DFT results

We ran PET-OMat-S (machine-learned potential) on CN2NbW2 (space group P3m1) and found that its lowest optical phonon at the zone centre (negative if imaginary) is 103.4 cm⁻¹.
We ran r2SCAN+rVV10 on Ba2CdP2 (space group Cmc21) and found that its density is 4.93 g/cm³, its energy above competing phases is -48 meV/atom and its cohesive energy is 3.66 eV/atom.
When B2Be3C4N4 (space group C2) is calculated with r2SCAN+rVV10, the formation energy is 0.04 eV per atom.
We ran r2SCAN+rVV10 on Fe2LiS4V (space group Fmm2) and found that its volume is 19.8 Å³ per atom.
We ran DFT-PBEsol on Cu3GaSe4 (space group P-4m2) and found that its density is 5.81 g/cm³ and its states at Fermi level is 0.49 per eV per atom.
When ZrGeH (space group Cmcm) is calculated with DFT-r2SCAN, the magnetic moment is 0.00 μB per atom.
We ran DFT-PBE on Au4BaU (space group P6/mmm) and found that its magnetic moment is 0.00 μB per atom.
When Ba2Cu2S5Th (space group C2/m) is calculated with DFT-r2SCAN, the density is 5.49 g/cm³, the energy above competing phases is -48 meV/atom and the cohesive energy is 5.07 eV/atom.
When AlInSb2 (space group P-4m2) (-1.5% biaxial strain in the (001) plane) is calculated with DFT-PBEsol, the lowest optical phonon at the zone centre (negative if imaginary) is 43.39 cm⁻¹, the mean lattice thermal conductivity at 300 K is 12.39 W/(m K), the lattice thermal conductivity across the c axis at 300 K is 13.18 W/(m K), the lattice thermal conductivity along the c axis at 300 K is 10.81 W/(m K) and the mean lattice thermal conductivity at 300 K with a single isotope of each element is 12.47 W/(m K).
We ran DFT-HSE06 on GeRb3S3 (space group C2/m) and found that its theoretical least direct gap is 3.17 eV.
We ran SevenNet-l3i5+D3(BJ) (machine-learned potential) on tetragonal PbTiO3 (space group P4mm) (+1% biaxial strain in the (001) plane) and found that its energy relative to the unstrained cell is 1.127 meV/atom and its mean in-plane stress, positive in tension is 1.497 GPa.
We ran DFT-r2SCAN on Fe2P2Sc (space group I4/mmm) and found that its volume is 12.6 Å³ per atom.
When α-PbO2-type O2Ti is calculated with DFT-HSE06, the theoretical band gap is 4.06 eV. Experiment gives O2Ti (Pbcn) an optical gap of 3.18 eV (nanostructure, roughly, taken as an indirect gap, at an unstated temperature, by EELS and diffuse reflectance, on a nanocrystalline powder).
We ran DFT-r2SCAN on AsSe2Tl (space group Cm) and found that its volume is 27.0 Å³ per atom. When AsSe2Tl (P21/c) is measured, the volume is 27.29 Å³/atom (293 K, diffraction).
We ran DFT-r2SCAN on BaCo5Sb3 (space group Cmcm) (no spin) and found that its density is 8.29 g/cm³, its cohesive energy is 3.68 eV/atom and its states at Fermi level is 0.88 per eV per atom.
When Li3(SO4)Br (space group R3m) is calculated with DFT-PBE, the formation energy is -1.78 eV per atom.